Calculated properties

A-type Y2O3 (P-3m1) / r2SCAN meta-GGA / elastic shear modulus: 52 GPa / E: 140 GPa [observed: Y2O3 (Ia-3): shear modulus 67 GPa, Young's modulus 173 GPa]
vacancy-ordered double perovskite cesium platinum iodide, biaxially strained by +1.5% in the (111) plane / optB88-vdW (remark: doubtful: the gap is so narrow that the bands may be crossed or inverted) / calculated minimum vertical band gap: 0.160 eV [observed: unstrained Cs2PtI6 (Fm-3m): optical gap 1.3 eV (powder, UV-vis-NIR with integrating sphere)]
delafossite RhPdO$_{2}$ / HSE06 hybrid DFT / calculated band-gap energy: 0.00 eV [observed: band gap 0 eV (metallic, no gap)]
AlSiP (R3m) / GGA-PBEsol / atomic volume: 20.4 Å³/atom
polar orthorhombic hafnia (Pca2$_{1}$), substitutional Mg on the Hf site adjacent to substitutional Mg on the Hf site ($\mathrm{Mg_{Hf}}$–$\mathrm{Mg_{Hf}}$) / HSE06 hybrid DFT (remark: the host may rearrange around Mg_Hf(0)) / pair binding energy (isolated defects minus complex) for $\mathrm{Mg_{Hf}}^{2-}$ + $\mathrm{Mg_{Hf}}^{0}$ -> ($\mathrm{Mg_{Hf}}$-$\mathrm{Mg_{Hf}}$)$^{2-}$: 1.10 eV
Sr$_{2}$UAmO$_{6}$ (P2$_{1}$/c) / r²SCAN+U / site-projected magnetic moment of U: 0.95 μ_B / site-projected magnetic moment of Am: 5.36 μ_B
Fe$_{5}$Si (P$\bar{6}$2m), biaxially strained by -0.5% in the (0001) plane / OFR2 / DOS within ~0.2 eV of E$_{F}$: 1.066 states/eV per atom / spin polarisation near the Fermi level: 35.73 % / largest atomic spin magnetic moment: 1.191 μ_B / E(ε) − E(0): 0.998 meV atom⁻¹ / ⟨σ$_{∥}$⟩ (tension positive): -2.992 GPa
Cu$_{2}$ScInO$_{4}$ (P$\bar{3}$m1), substitutional Mg on the Sc site ($\mathrm{Mg_{Sc}}$), at the chemical potential limit most favorable to the defect / r²SCAN with HSE06 band edges (remark: further charges may be stable) / E$_{f}$(q = 0, E$_{F}$ = E$_{VBM}$): 0.97 eV / E$_{f}$(q = -1, E$_{F}$ = E$_{VBM}$): 1.31 eV
BaZn$_{2}$Bi$_{2}$ (I4/mmm) / HSE06 hybrid DFT / DOS within ~0.2 eV of E$_{F}$: 0.216 states/eV per atom
Ba$_{2}$FeSbO$_{6}$ (Fm$\bar{3}$m) / r²SCAN+U / energy above the ground-state hull: 0.0 meV atom⁻¹ / density: 6.82 g/cm³ / DFT+SOC formation energy: -2.428 eV per atom
Ge$_{5}$Si (I$\bar{4}$m2), biaxially strained by +1.6% in the (001) plane / B3PW91 (remark: doubtful: the k-mesh, or the interpolation on it, may be too coarse) / calculated band-gap energy: 1.07 eV
double perovskite Ba2ScNbO6 (Fm-3m), at 300 K / r2SCAN meta-GGA / size of cubic forces relative to harmonic forces in per cent for classical thermal motion: 14 / % of heat-carrying phonon scattering from 4ph processes: 8 / percentage contribution of tunneling to thermal conductivity: 7
Y$_{2}$ZnGa$_{3}$ (Fmmm) / r2SCAN meta-GGA / NN Zn–Ga separation: 2.47 Å / NN Y–Ga separation: 3.12 Å
LaRuPO (P4/nmm) / r2SCAN meta-GGA / mean Bader atomic volume of lanthanum: 19.4 Å³ / mean Bader atomic volume of ruthenium: 17.2 Å³ / mean Bader atomic volume of phosphorus: 19.8 Å³ / mean Bader atomic volume of oxygen: 13.3 Å³
Cu$_{3}$Mg$_{2}$SbO$_{6}$ (R$\bar{3}$c) / HSE06 hybrid DFT / calculated band-gap energy: 2.53 eV
CaTlSbBr$_{2}$F$_{4}$ (C2) / PET-MAD-S 1.6 (machine-learned potential) / atomic volume: 24.6 Å³/atom